| Compound | Symmetry | Case | lab value | Theory | Remark | Calculated bandgap [eV] |
|---|---|---|---|---|---|---|
| TiSi2O6 | C2 | shear strain of +5.4% between the [001] and [010] directions | - | GGA-PBEsol | - | 4.31 |
| GeSi13 | Cm | - | - | r2SCAN meta-GGA | - | 0.76 |
| ScZrBi | P4/nmm | - | - | HSE06 hybrid DFT | - | 0.00 |
| Ge(N2H6)F6·H2O | Pnma | - | - | HSE06 hybrid DFT | - | 8.16 |
| Mn2ZrWO8(010) surface | Cmmm | 3.5-Å-thick slab | - | HSE06 hybrid DFT | not the ground state | 2.77 |
| InAlTe3 | Cc | - | - | r2SCAN meta-GGA | - | 1.21 |
| Sc3CuAl2 | P4/mmm | - | - | r2SCAN meta-GGA | - | 0.00 |
| sapphire (Al2O3) | - | at the r²SCAN equilibrium geometry | band gap = 8.8 eV (α, 300 K) | QSGW | - | 11.02 |
| In2AlGa3P4As2 | C2 | - | - | GGA-PBEsol | - | 0.86 |
| NaHSe | P21/m | - | - | PBE0 | - | 4.20 |
| chalcopyrite LiGaTe2 | - | - | band gap = 2.41 eV | r2SCAN+rVV10 | - | 2.02 |
| BeGa2SiN4 | I-42m | - | - | HSE06 hybrid DFT | - | 4.72 |
| BaSrCeFeO6 | F-43m | - | - | HSE06 hybrid DFT | - | 0.00 |
| Mg4W3Mo3O16 | P3m1 | - | - | HSE06 hybrid DFT | - | 2.40 |
| HfZrCu2Ga2 | P-3m1 | - | - | HSE06 hybrid DFT | - | 0.00 |
| Rb2CuAgZn2Se4 | C2/m | - | - | r2SCAN meta-GGA | - | 2.09 |
| RbTlPb2Cl6 | R3 | - | - | WC | - | 2.81 |
| YNi3Cu2 | P6/mmm | under biaxial strain of -0.75% in the (0001) plane | - | HSE12s+SOC | - | 0.00 |
| LiSnP | R-3m | - | - | HSE06 hybrid DFT | - | 0.00 |
| SnH4 | C2/c | - | - | DD-RSH-CAM | - | 8.36 |
| ferroelectric thiourea (CH4N2S) | - | - | - | r2SCAN+D3(BJ) | - | 3.70 |
| Sr3NiRu2O9 | P-3m1 | - | - | HSE06 hybrid DFT | - | 2.49 |
| B1 PbSe | - | - | band gap = 0.26 eV (NaCl type, at L) | PBE0 | - | 1.32 |
| MgCoGe2O6 | P21/c | - | - | r2SCAN+U | - | 2.52 |
| spinel ZnGa2O4 | Fd-3m | - | - | HSE12s | - | 4.85 |
| InGeAsS | P3m1 | - | - | HSE06 hybrid DFT | - | 1.14 |
| Hg2WMoO8 | Pc | - | - | r2SCAN meta-GGA | - | 2.54 |
| SnSi4Ge5 | Imm2 | - | - | HSE06 hybrid DFT | - | 0.76 |
| BaCaAgAuBi2 | C2/m | - | - | r2SCAN meta-GGA | - | 0.00 |
| Tl3PmEr2Se6 | C2/m | - | - | HSE06 hybrid DFT | 4f levels left out | 1.71 |
| Y4NBr2Cl3 | C2/m | - | - | HSE06 hybrid DFT | - | 0.00 |
| In2TeSe | Cm | - | - | HSE06+D3 | - | 1.24 |